Within vdW-DF3-opt2, LiMgN (F-43m) is found to have an atomic volume of 10 Å³/atom.
Within LDA, perovskite KMgF3 is found to have an atomic volume of 12 Å³/atom. In the lab, it shows a volume of 12.70 Å³/atom (diffraction).
RbOs2O8I (P63/mmc) was studied in r2SCAN+rVV10, where its atomic volume equals 25 Å³/atom.
Within r2SCAN+rVV10, Cu2MnSn (Fm-3m) is found to have an atomic volume of 15 Å³/atom. Experimentally, it has a volume of 14.72 Å³/atom (diffraction).
Na4CoO4 (P212121) was studied in r2SCAN, where its atomic volume equals 13 Å³/atom.
Within PBEsol, matlockite-type BaFBr (P4/nmm) is found to have an atomic volume of 25 Å³/atom. Experimentally, it has a volume of 25.20 Å³/atom (diffraction).
BeTe (F-43m) (P = 2 GPa) was studied in LDA, where its atomic volume equals 21 Å³/atom.
InGe2Br4F3 (P-6m2) was studied in rev-vdW-DF2, where its atomic volume equals 26 Å³/atom.
B2 YIn (Pm-3m) was studied in r2SCAN+rVV10, where its atomic volume equals 26 Å³/atom. Measurements on it find a volume of 27.65 Å³/atom (diffraction).
B2 IrAl was studied in RPBE, where its atomic volume equals 14 Å³/atom.
Rb4BiAs3 (C2221) was studied in r2SCAN+rVV10, where its atomic volume equals 37 Å³/atom.
Y5S7 (C2/m) was studied in r2SCAN, where its atomic volume equals 23 Å³/atom.